Within PBEsol, Lu2Ti2O7 (C2/m) (-1.5% uniaxial strain along [001]) is found to have a strain energy E_s of 1.213 meV per atom and a tension-positive uniaxial stress of -1.823 GPa.

Within OFR2, zinc telluride (ZnTe) (+1.5% shear strain between [110] and [001]) is found to have a strain energy E_s of 1.045 meV per atom and a shear stress of 0.493 GPa.

intermetallic Y2AgIn3 (P3m1) was studied in r2SCAN, where its occupation n_4d per Y atom equals 2.1, its Y 4d-band center vs. E_F (occupied states) equals -2.11 eV, its occupation n_4d per Ag atom equals 9.7, its Ag 4d-band center vs. E_F (occupied states) equals -5.16 eV, its occupation n_5s per In atom equals 1.1 and its In 5s-band center vs. E_F (occupied states) equals -6.20 eV.

UH2I2Cl2 (C2/m) was studied in r2SCAN+rVV10, where its average Bader volume per U atom equals 20.9 Å3, its average Bader volume per H atom equals 10.2 Å3, its average Bader volume per I atom equals 48.5 Å3 and its average Bader volume per Cl atom equals 35.6 Å3.

Within HSE12, Sc3GeSe2 (Immm) (+1.5% uniaxial strain along [100]) is found to have a mean atomic volume of 20.6 Å3/atom.

Within PBEsol, intermetallic Ru4RhAl5 (P4/mmm) is found to have a second-order elastic constant C33 of 350.4 GPa, a second-order elastic constant C44 of 129.2 GPa, a Poisson's ratio (Voigt–Reuss–Hill average) of 0.276, a v_L (polycrystal) of 6.776 km s⁻¹, a polycrystalline shear wave velocity of 3.767 km s⁻¹ and a θ_D from elastic constants of 529.1 K.

lanthanum scandium oxide (LaScO3) (Pnma) was studied in HSE06, where its calculated E_g (with SOC) equals 5.84 eV. Experiment gives it a band gap of 6.0 eV (onset of optical conductivity).

Within r2SCAN, intermetallic ThCoGa (P-62m) is found to have a compression modulus of 118 GPa.